First-principles data

With DFT (r2SCAN), we obtain for IrPd2Ga8 (C2/m) a volume of 16.4 Å³/atom.

With WC, we obtain for PbNiCa (P4/nmm) a volume of 22.3 Å³/atom.

With PBEsol+D3(BJ), we obtain for SnInP (F-43m) a volume of 25.5 Å³/atom.

With r2SCAN+rVV10, we obtain for La6O16 (C2/m) a volume of 14.3 Å³/atom.

Experimentally, RhTe2 (Pa-3) has a volume of 22.27 Å³/atom (diffraction). Calculations on RhTe2 (C2/m) with vdW-DF-cx yield a volume of 23.5 Å³/atom.

Calculations on Tl2MgCaCl6 (R-3) with r2SCAN+rVV10+SOC yield a volume of 26.3 Å³/atom.

With DFT (r2SCAN), we obtain for OsGdLi4O6 (C2) a volume of 10.5 Å³/atom.

Calculations on Zr2Sc6KN9 (Cmmm) with DFT (r2SCAN) yield a volume of 13.2 Å³/atom.

With PET-OMat-S (machine-learned potential), we obtain for ScAgZn6 (Amm2) a volume of 16.3 Å³/atom.

In the lab, IrMn (P4/mmm) shows a volume of 13.53 Å³/atom (diffraction). Calculations on IrMn (Pmma) with hybrid DFT (HSE06) (remark: doubtful: it relaxed to a cell whose proportions differ from the given one's by over 8%) yield a volume of 14.4 Å³/atom.

With r2SCAN+rVV10, we obtain for TcCCl7 (P-1) a volume of 23.7 Å³/atom.

In experiments on Mg3Cs4F10 (Cmce), the volume is 17.97 Å³/atom (293 K, diffraction). With DFT (r2SCAN), we obtain for Mg3Cs4F10 (Cmce) a volume of 17.9 Å³/atom.

Calculations on A15 CoV3 with WC yield a volume of 12.1 Å³/atom.

With DFT (r2SCAN), we obtain for Sn3Pd2RhY2La (Amm2) a volume of 22.2 Å³/atom.

Calculations on TiTa2GeSi5 (C2) with PET-OMat-S (machine-learned potential) yield a volume of 14.8 Å³/atom.

In experiments on unstrained Mg3Sb2 (P-3m1), the volume is 26.18 Å³/atom (diffraction). Calculations on α-Mg3Sb2 (uniaxially strained by +1% along [0001]) with DFT (r2SCAN) yield a volume of 26.3 Å³/atom.

With DFT (r2SCAN), we obtain for InNH3F3 (R3c) a volume of 9.0 Å³/atom.

With PET-MAD-S 1.6 (machine-learned potential), we obtain for TlCs3F4 (R3m) (+2% (0001) biaxial strain) a volume of 26.7 Å³/atom.

With PET-OMAD-S (machine-learned potential), we obtain for TaNb2Au6Pb3 (Cmmm) a volume of 19.8 Å³/atom.

With DFT (r2SCAN), we obtain for Al2Os3Mo (P-3m1) a volume of 14.1 Å³/atom.

With SevenNet-0 (machine-learned potential), we obtain for Hg4MgS2Se3 (R3m) (-0.75% (0001) biaxial strain) a volume of 28.2 Å³/atom.

Calculations on Pt8V2Nb (C2/m) with DFT (r2SCAN) yield a volume of 15.1 Å³/atom.

Calculations on ScKSe2 (R3m) with MACE-MPA-0 (machine-learned potential) yield a volume of 29.1 Å³/atom.

With DFT (r2SCAN), we obtain for IrCu2Sr2O5 (Cmce) a volume of 12.9 Å³/atom.

Calculations on MoMnSe4 (P-6m2) with r2SCAN+rVV10 yield a volume of 20.7 Å³/atom.

Experiment gives W10O29 (P2/m) a volume of 13.67 Å³/atom (diffraction). With r2SCAN+D3, we obtain for W10O29 (P2/m) a volume of 13.8 Å³/atom.

With DFT (r2SCAN), we obtain for MoLi2Te3 (Pma2) a volume of 25.9 Å³/atom.

Calculations on SrCa3S4 (Cmmm) with DFT (r2SCAN) yield a volume of 24.2 Å³/atom.

Experiment gives LiBr (Fm-3m) a volume of 20.81 Å³/atom (diffraction). With vdW-DF2, we obtain for B1 LiBr a volume of 22.0 Å³/atom.

Calculations on Zn3Au2Pd (P4/mmm) with DFT (r2SCAN) yield a volume of 15.1 Å³/atom.

With r2SCAN+SOC, we obtain for La2CuAgGe2 (P-6m2) a volume of 23.2 Å³/atom.

With DFT (r2SCAN), we obtain for CrCaLi3N3 (R-3) a volume of 10.8 Å³/atom.